{"compound": "cubic Al8Ga7ZnSc16", "space_group": "Fm-3m, No. 225", "method": "DFT-r2SCAN", "mean atomic volume [Å³/atom]": 18.9}
{"compound": "hexagonal TiHfAsSb", "space_group": "P63mc, No. 186", "method": "HSEsol", "mean atomic volume [Å³/atom]": 20.4}
{"compound": "triclinic Ni4CuLa5Sr5O20", "space_group": "P1, No. 1", "method": "r2SCAN+U", "mean atomic volume [Å³/atom]": 13.1}
{"compound": "cubic AlIrCoZr", "space_group": "F-43m, No. 216", "method": "DFT-r2SCAN", "mean atomic volume [Å³/atom]": 15.1}
{"compound": "tetragonal Hf3ScAs4", "space_group": "I4/mmm, No. 139", "method": "DFT-r2SCAN", "mean atomic volume [Å³/atom]": 19.8}
{"compound": "monoclinic BaC2", "space_group": "C2/m, No. 12", "method": "DFT-PBEsol", "mean atomic volume [Å³/atom]": 22.5}
{"compound": "monoclinic CuY4Te2Se", "space_group": "P2/m, No. 10", "method": "r2SCAN+rVV10", "mean atomic volume [Å³/atom]": 26.3}
{"compound": "orthorhombic PdK2S2", "space_group": "Immm, No. 71", "method": "DFT-r2SCAN", "mean atomic volume [Å³/atom]": 24.2}
{"compound": "pyrite PdSe2", "method": "BEEF-vdW", "mean atomic volume [Å³/atom]": 21.2, "observed": "PdSe2 (Pbca): volume 21.20 Å³/atom (diffraction)"}
{"compound": "tetragonal Cu6MoTi", "space_group": "P4/mmm, No. 123", "method": "DFT-PBEsol", "mean atomic volume [Å³/atom]": 12.7}
{"compound": "rhombohedral GaW2C", "space_group": "R3m, No. 160", "method": "DFT-PBEsol", "mean atomic volume [Å³/atom]": 13.0}
{"compound": "tetragonal Ni2BaP4", "space_group": "I4/mmm, No. 139", "method": "DFT-r2SCAN", "mean atomic volume [Å³/atom]": 17.5}
{"compound": "monoclinic K4Ti2PO4F9", "space_group": "P21/c, No. 14", "method": "DFT-r2SCAN", "mean atomic volume [Å³/atom]": 15.4, "observed": "volume 15.61 Å³/atom (298 K, diffraction)"}
{"compound": "monoclinic Dy2O3", "space_group": "C2/m", "method": "r2SCAN0", "mean atomic volume [Å³/atom]": 13.5, "observed": "Dy2O3 (Ia-3): volume 15.01 Å³/atom (diffraction)"}
{"compound": "orthorhombic NiLuGe3", "space_group": "Cmmm, No. 65", "method": "DFT-r2SCAN", "mean atomic volume [Å³/atom]": 17.3}
{"compound": "tetragonal GaSc2N3", "space_group": "I4/mmm, No. 139", "system": "+2% biaxial strain in the (001) plane", "method": "PET-OMAD-S (machine-learned potential)", "mean atomic volume [Å³/atom]": 10.9}
{"compound": "orthorhombic MoCa2O4", "space_group": "Pbca, No. 61", "method": "DFT-HSE06", "mean atomic volume [Å³/atom]": 13.1}
{"compound": "orthorhombic AgIrCaBaN", "space_group": "Imma, No. 74", "system": "+1% biaxial strain in the (001) plane", "method": "DFT-r2SCAN", "mean atomic volume [Å³/atom]": 22.6}
{"compound": "tetragonal SnSr3Cl8", "space_group": "I4/mmm, No. 139", "method": "r2SCAN+rVV10", "mean atomic volume [Å³/atom]": 27.7}
{"compound": "rhombohedral BiCm3Sn4O14", "space_group": "R-3m, No. 166", "method": "DFT-r2SCAN", "mean atomic volume [Å³/atom]": 13.5}
{"compound": "cubic InTaNi2", "space_group": "Fm-3m, No. 225", "method": "DFT-r2SCAN", "mean atomic volume [Å³/atom]": 14.4}
{"compound": "orthorhombic Sr2BaO3", "space_group": "Cmcm, No. 63", "method": "r2SCAN+D3(BJ)", "mean atomic volume [Å³/atom]": 17.9}
{"compound": "MgNi6P4", "space_group": "P-6m2", "method": "DFT-r2SCAN", "mean atomic volume [Å³/atom]": 11.8}
{"compound": "tetragonal FeNb14Ta", "space_group": "P4/mmm, No. 123", "method": "DFT-r2SCAN", "mean atomic volume [Å³/atom]": 17.6}
{"compound": "monoclinic ZrHfGe2O8", "space_group": "Cm, No. 8", "method": "DFT-r2SCAN", "mean atomic volume [Å³/atom]": 12.9}
{"compound": "rhombohedral NbO4C", "space_group": "R-3m, No. 166", "method": "r2SCAN+rVV10", "mean atomic volume [Å³/atom]": 13.3}
{"compound": "TiMo3Se6Te2", "space_group": "Cm", "method": "r2SCAN+D3(BJ)", "mean atomic volume [Å³/atom]": 22.1}
{"compound": "monoclinic Bi2ZnHg2Cs4", "space_group": "C2/m, No. 12", "method": "r2SCAN+rVV10", "mean atomic volume [Å³/atom]": 44.3}
{"compound": "cubic AlMn4Ta", "space_group": "F-43m, No. 216", "method": "DFT-r2SCAN", "mean atomic volume [Å³/atom]": 13.3}
{"compound": "tetragonal PdLa2N2", "space_group": "I4/mmm, No. 139", "method": "DFT-r2SCAN", "mean atomic volume [Å³/atom]": 17.9}
{"compound": "orthorhombic AlZn2BaGe", "space_group": "Imm2, No. 44", "method": "DFT-r2SCAN", "mean atomic volume [Å³/atom]": 21.8}
{"compound": "Li3ScU2Se6", "space_group": "C2/m", "method": "DFT-r2SCAN", "mean atomic volume [Å³/atom]": 23.3}